Computed values

## Ca4Ta2O9 (space group P-3c1), electrons
r2SCAN + spin-orbit coupling results
remark: The electrons are so heavy that they may hop rather than move in bands, which the calculation assumes
S (600 K, doping 1e+18 cm⁻³): -829 μV/K
S (600 K, doping 1e+19 cm⁻³): -631 μV/K
S (600 K, doping 1e+20 cm⁻³): -433 μV/K
S (600 K, doping 1e+21 cm⁻³): -235 μV/K

## Al5C3N (space group P6_3/mmc), CB electrons
HSE06 + spin-orbit coupling results
S (600 K, doping 1e+21 cm⁻³): -53 μV/K

## interface of ZnTe with CdSe on a (110) GaSb substrate
HSE06 + spin-orbit coupling results
conduction band offset ΔEc (positive if lower in ZnTe): -1.33 eV
valence band offset ΔEv (positive if lower in CdSe): 0.762 eV
computed band gap Eg of ZnTe: 1.95 eV
computed band gap Eg of CdSe: 1.39 eV
measured: the interface of ZnTe with CdSe: conduction band offset 1.35 eV (ZnTe's edge is the higher, film), valence band offset 0.7 eV (ZnTe's edge is the higher, derived from conduction offset and gaps)

## calcite-type FeBO3 (space group R-3c)
r2SCAN+U results
bulk elastic modulus: 196 GPa
measured: bulk modulus 200.1 GPa (rhombohedral calcite-type, low-pressure high-spin, single crystal, 298 K, single-crystal XRD)

## Ca2ZrMnO6 (space group Fm-3m)
GGA-PBEsol results
remark: not the ground state
polycrystalline shear modulus in the Voigt-Reuss-Hill approximation: 50.23 GPa
VRH-averaged elastic modulus E: 138.1 GPa
second-order elastic constant C11: 375.0 GPa
second-order elastic constant C12: 88.62 GPa
second-order elastic constant C44: 20.35 GPa
maximum spin magnetic moment on a single atom: 2.438 μB

## Zr2O(AsO4)2(001) slab (space group C2/m), outermost layer ZrO3, subsurface OAs
r²SCAN results
surface formation energy: 0.75 J m⁻²

## carbon disulfide (space group P4_2/mnm)
HSE12s results
remark: doubtful
mh* (harmonic average over directions): 1.145 mₑ

## NbSnSb (space group Fmmm)
r²SCAN results
average atomic basin volume of niobium from Bader analysis: 16.5 Å^3
average atomic basin volume of tin from Bader analysis: 24.1 Å^3
average atomic basin volume of antimony from Bader analysis: 25.7 Å^3